Computed values

DFT-r2SCAN run on Ca₂Pt₆ZnB (space group R3̄m) finished: energy above hull = 87 meV/atom, cohesive energy = 5.35 eV/atom, states at Fermi level = 0.32 per eV per atom, unenhanced Sommerfeld coefficient = 7.6 mJ/(mol K²), density = 12.46 g/cm³, formation energy with spin-orbit coupling = -0.721 eV/atom
DFT-r2SCAN run on YNi2B2 (space group C2/c) finished: energy above hull = 0.0 meV/atom, cohesive energy = 5.76 eV/atom, states at Fermi level = 0.44 per eV per atom, unenhanced Sommerfeld coefficient = 5.20 mJ/(mol K²), density = 6.30 g/cm³
r2SCAN+rVV10 run on La₆GeAs₃Cl₂ (space group C2/m) finished: energy above hull = 0.0 meV/atom, cohesive energy = 5.28 eV/atom, states at Fermi level = 0.43 per eV per atom, unenhanced Sommerfeld coefficient = 12.1 mJ/(mol K²), density = 5.84 g/cm³
DFT-r2SCAN run on Pd₁₂Cu₃Ag (space group P4/mmm) finished: energy above hull = 5 meV/atom, cohesive energy = 4.04 eV/atom, states at Fermi level = 1.13 per eV per atom, unenhanced Sommerfeld coefficient = 42.6 mJ/(mol K²), density = 11.31 g/cm³
r2SCAN+U+rVV10 run on manganese(II) fluorosulfate (MnS2O6F2) (space group P3̄) finished: vibrational entropy (50 K) = 28 J/(mol K), vibrational entropy (100 K) = 77 J/(mol K), vibrational entropy (200 K) = 160 J/(mol K), vibrational entropy (298 K) = 224 J/(mol K), vibrational entropy (600 K) = 371 J/(mol K), vibrational entropy (1000 K) = 497 J/(mol K)
DFT-r2SCAN run on TaW₃ (space group Cmcm) finished: energy above hull = 8 meV/atom, cohesive energy = 8.05 eV/atom, states at Fermi level = 0.33 per eV per atom, unenhanced Sommerfeld coefficient = 3.12 mJ/(mol K²), density = 18.64 g/cm³, formation energy with spin-orbit coupling = -0.088 eV/atom
PBEsol+DMFT run on ScZnNiIn (space group F-43m) finished: electronic heat capacity coefficient γ = 5.216 mJ/(mol K²)
DFT-r2SCAN run on Bi₃NF₆ (space group Pbcm) finished: isochoric heat capacity (50 K) = 70 J/(mol K), isochoric heat capacity (100 K) = 138 J/(mol K), isochoric heat capacity (200 K) = 199 J/(mol K), isochoric heat capacity (298 K) = 222 J/(mol K), isochoric heat capacity (600 K) = 242 J/(mol K), isochoric heat capacity (1000 K) = 247 J/(mol K)
DFT-r2SCAN run on Nb₅Ir₄Au (space group P4/mmm) finished: energy above hull = 9 meV/atom, cohesive energy = 6.92 eV/atom, states at Fermi level = 0.77 per eV per atom, unenhanced Sommerfeld coefficient = 18.2 mJ/(mol K²), density = 14.71 g/cm³, formation energy with spin-orbit coupling = -0.514 eV/atom
DFT-r2SCAN run on ZrMnSb₂ (space group P3̄m1) finished: energy above hull = 0.0 meV/atom, cohesive energy = 4.05 eV/atom, states at Fermi level = 0.40 per eV per atom, unenhanced Sommerfeld coefficient = 3.72 mJ/(mol K²), density = 6.87 g/cm³, formation energy with spin-orbit coupling = -0.548 eV/atom
DFT-r2SCAN run on Sc₂Fe₁₇C₂ (space group C2/m) finished: energy above hull = 90 meV/atom, cohesive energy = 4.91 eV/atom, states at Fermi level = 0.41 per eV per atom, unenhanced Sommerfeld coefficient = 20.4 mJ/(mol K²), density = 6.77 g/cm³
DFT-r2SCAN run on Mg₂CoNiAs₂ (space group Ibam) finished: energy above hull = 65 meV/atom, cohesive energy = 3.55 eV/atom, states at Fermi level = 0.47 per eV per atom, unenhanced Sommerfeld coefficient = 6.66 mJ/(mol K²), density = 5.67 g/cm³
DFT-r2SCAN run on La₆RuIr (space group R3̄) finished: energy above hull = 58 meV/atom, cohesive energy = 4.98 eV/atom, states at Fermi level = 0.90 per eV per atom, unenhanced Sommerfeld coefficient = 16.96 mJ/(mol K²), density = 6.63 g/cm³, formation energy with spin-orbit coupling = -0.343 eV/atom
r2SCAN+rVV10 run on amorphous C:H (22 at.% H, mass density 2.332 g cm⁻³) (remark: a learned potential made the glass) finished: vibrational entropy at 300 K = 0.547 k_B per atom, zero-point energy = 201 meV/atom
DFT-r2SCAN run on manganese gallium selenide (MnGa2Se4) (space group I4̄2m) finished: isochoric heat capacity (50 K) = 58.8 J/(mol K), isochoric heat capacity (100 K) = 114.1 J/(mol K), isochoric heat capacity (200 K) = 154.7 J/(mol K), isochoric heat capacity (298 K) = 165.2 J/(mol K), isochoric heat capacity (600 K) = 172.2 J/(mol K), isochoric heat capacity (1000 K) = 173.6 J/(mol K)
DFT-r2SCAN run on Ag2PSe4 (space group Cmcm) finished: vibrational entropy (50 K) = 67.2 J/(mol K), vibrational entropy (100 K) = 142.8 J/(mol K), vibrational entropy (200 K) = 241.5 J/(mol K), vibrational entropy (298 K) = 305.9 J/(mol K), vibrational entropy (600 K) = 424.2 J/(mol K), vibrational entropy (1000 K) = 512.4 J/(mol K)
DFT-r2SCAN run on Y₃CS₂ (space group C2/m) finished: energy above hull = 0.0 meV/atom, cohesive energy = 6.14 eV/atom, states at Fermi level = 0.26 per eV per atom, unenhanced Sommerfeld coefficient = 3.66 mJ/(mol K²), density = 4.81 g/cm³
PBEsol+DMFT run on Ru₃Ni₂Cu (space group P4mm) finished: electronic heat capacity coefficient γ = 24.198 mJ/(mol K²)
DFT-r2SCAN run on La₆Sb₄O₁₂Se₃ (space group Fd3̄m) finished: isochoric heat capacity (50 K) = 155 J/(mol K), isochoric heat capacity (100 K) = 300 J/(mol K), isochoric heat capacity (200 K) = 460 J/(mol K), isochoric heat capacity (298 K) = 532 J/(mol K), isochoric heat capacity (600 K) = 598 J/(mol K), isochoric heat capacity (1000 K) = 612 J/(mol K)
DFT-r2SCAN run on BaY₂Si₂O₇F₂ (space group P1̄) finished: vibrational entropy (50 K) = 18 J/(mol K), vibrational entropy (100 K) = 69 J/(mol K), vibrational entropy (200 K) = 178 J/(mol K), vibrational entropy (298 K) = 269 J/(mol K), vibrational entropy (600 K) = 470 J/(mol K), vibrational entropy (1000 K) = 638 J/(mol K)
PBEsol+DMFT run on NiZnAs (space group F4̄3m) finished: electronic heat capacity coefficient γ = 3.282 mJ/(mol K²)
DFT-r2SCAN run on LiRuIn2 (space group Fm-3m) finished: isochoric heat capacity (50 K) = 33.2 J/(mol K), isochoric heat capacity (100 K) = 63.2 J/(mol K), isochoric heat capacity (200 K) = 85.6 J/(mol K), isochoric heat capacity (298 K) = 92.4 J/(mol K), isochoric heat capacity (600 K) = 98.0 J/(mol K), isochoric heat capacity (1000 K) = 99.2 J/(mol K)
DFT-r2SCAN run on HfCo₂Si₂ (space group I4/mmm) finished: vibrational entropy (50 K) = 7.5 J/(mol K), vibrational entropy (100 K) = 30.5 J/(mol K), vibrational entropy (200 K) = 79.0 J/(mol K), vibrational entropy (298 K) = 117.5 J/(mol K), vibrational entropy (600 K) = 197.0 J/(mol K), vibrational entropy (1000 K) = 259.0 J/(mol K)
DFT-r2SCAN run on SrMg4Ga2 (space group Cmmm) finished: energy above hull = 7 meV/atom, cohesive energy = 2.32 eV/atom, states at Fermi level = 0.40 per eV per atom, unenhanced Sommerfeld coefficient = 6.58 mJ/(mol K²), density = 3.24 g/cm³
DFT-r2SCAN run on NbSn (space group P2₁3) finished: energy above hull = 57 meV/atom, cohesive energy = 4.96 eV/atom, states at Fermi level = 0.41 per eV per atom, unenhanced Sommerfeld coefficient = 1.92 mJ/(mol K²), density = 8.70 g/cm³, formation energy with spin-orbit coupling = -0.113 eV/atom
PBEsol+DMFT run on Hf₃Zr₂VN₆ (space group P3m1), +1% biaxial strain parallel to (0001) finished: electronic heat capacity coefficient γ = 32.28 mJ/(mol K²)
PBEsol+DMFT run on YRu₂Ge₂ (space group I4/mmm) finished: electronic heat capacity coefficient γ = 5.795 mJ/(mol K²)
DFT-r2SCAN run on Pt₂Ge₃ (space group Pnma) finished: energy above hull = 0.0 meV/atom, cohesive energy = 5.01 eV/atom, states at Fermi level = 0.21 per eV per atom, unenhanced Sommerfeld coefficient = 2.50 mJ/(mol K²), density = 11.47 g/cm³, formation energy with spin-orbit coupling = -0.388 eV/atom
DFT-r2SCAN run on LaYB₁₂ (space group P4/mmm) finished: energy above hull = 8 meV/atom, cohesive energy = 6.43 eV/atom, states at Fermi level = 0.11 per eV per atom, unenhanced Sommerfeld coefficient = 3.6 mJ/(mol K²), density = 4.24 g/cm³
PBEsol+DMFT run on orthorhombic lanthanum titanium trioxide (LaTiO3) (space group Pnma), -1.6% uniaxial strain parallel to [001] finished: electronic heat capacity coefficient γ = 12.125 mJ/(mol K²)
DFT-r2SCAN run on Au2Zn4Sn (space group P42/mnm) finished: energy above hull = 99 meV/atom, cohesive energy = 2.36 eV/atom, states at Fermi level = 0.32 per eV per atom, unenhanced Sommerfeld coefficient = 5.25 mJ/(mol K²), density = 10.26 g/cm³, formation energy with spin-orbit coupling = -0.080 eV/atom
r2SCAN+rVV10 run on Sb₂Te₂S (space group R3̄m) finished: vibrational entropy (50 K) = 42.0 J/(mol K), vibrational entropy (100 K) = 101.0 J/(mol K), vibrational entropy (200 K) = 178.0 J/(mol K), vibrational entropy (298 K) = 226.0 J/(mol K), vibrational entropy (600 K) = 312.0 J/(mol K), vibrational entropy (1000 K) = 375.5 J/(mol K); vs lab value: standard entropy = 200.2 J/(mol K) (298 K, EMF of concentration cells)